DFT results

RaNiSe3 (radium nickel selenide) in P6_3/mmc; r2SCAN+rVV10; atomic volume: 25.1 Å³ per atom
RbH3 (rubidium hydride) in R3m; r²SCAN; atomic volume: 18.6 Å³ per atom
YNbPd2Se5 (yttrium niobium palladium selenide) in P1; r2SCAN+rVV10; atomic volume: 22.7 Å³ per atom
Mg2SnSiN4 in I-4; r²SCAN; atomic volume: 12.2 Å³ per atom
AlBiO4 (aluminum bismuth oxide) in Cmmm; HSE; atomic volume: 11.1 Å³ per atom
TaNb2W3 intermetallic in P4/mmm; AM05; atomic volume: 16.4 Å³ per atom
Fe14AlGe (iron aluminum germanide) in Cmmm; r²SCAN; atomic volume: 11.9 Å³ per atom
Si4CGe3 in Amm2; GGA-PBEsol; atomic volume: 18.3 Å³ per atom
NaPaCl14 (sodium protactinium chloride) in P1; r2SCAN+rVV10; atomic volume: 29.1 Å³ per atom
LiRu in P-6m2; SevenNet-l3i5 (machine-learned potential); atomic volume: 14.1 Å³ per atom
SrMgZnF6 in P312, -1% biaxial strain in the (0001) plane; r²SCAN; atomic volume: 13.8 Å³ per atom
MgC2 in P42/mnm; r2SCAN+rVV10; atomic volume: 12.6 Å³ per atom
TaPd2Se4 (tantalum palladium selenide) in Pnma; r2SCAN+rVV10; atomic volume: 21.4 Å³ per atom
ScCoRuSn intermetallic in F-43m; r²SCAN; atomic volume: 15.6 Å³ per atom
CsRb2Ir3Se6 in Cm; MACE-MPA-0 (machine-learned potential); atomic volume: 25.4 Å³ per atom
CaTcIrSi2 (calcium technetium iridium silicide) in I-4m2; r²SCAN; atomic volume: 17.1 Å³ per atom
InAlAsSb in P3m1; BLYP; atomic volume: 31.6 Å³ per atom
InSe3 in P1; r2SCAN+rVV10; atomic volume: 28.9 Å³ per atom
Lu6ThZr20C26 in Fm-3m; r²SCAN; atomic volume: 13.8 Å³ per atom
rock-salt RbF in Fm-3m; r²SCAN; atomic volume: 22.7 Å³ per atom [observed: volume = 22.43 Å³/atom (diffraction)]
SiSn in P-6m2, +1% biaxial strain in the (0001) plane; TM; atomic volume: 27.0 Å³ per atom
SbNO in Cc, +0.5% biaxial strain in the (001) plane; MS2; atomic volume: 20.0 Å³ per atom
Sc4Sb2SiP in P-3m1; r²SCAN; atomic volume: 22.4 Å³ per atom
LaRu2SiGeN in I4mm; HISS+SOC; atomic volume: 16.3 Å³ per atom
BaCaSn in Pnma; r2SCAN+rVV10; atomic volume: 37.6 Å³ per atom
Ga2Al2N3As in Pm; OFR2; atomic volume: 13.2 Å³ per atom
SrPd4Si4 (strontium palladium silicide) in P4_2/nmc; r²SCAN; atomic volume: 16.9 Å³ per atom
As2O3 in P-421c; HSE06+D3; atomic volume: 19.7 Å³ per atom [observed: As2O3 (P21/c): volume = 15.30 Å³/atom (diffraction)]
Sr4HgSn2 intermetallic in R-3m; r²SCAN; atomic volume: 37.0 Å³ per atom
BaRhGeSi2 in I4mm; r2SCAN+SOC; atomic volume: 20.0 Å³ per atom
KBiGeS3 in P2_1/m; r2SCAN+rVV10; atomic volume: 27.3 Å³ per atom
W4Si3Ge in C2/m; PET-MAD-S 1.6 (machine-learned potential); atomic volume: 14.9 Å³ per atom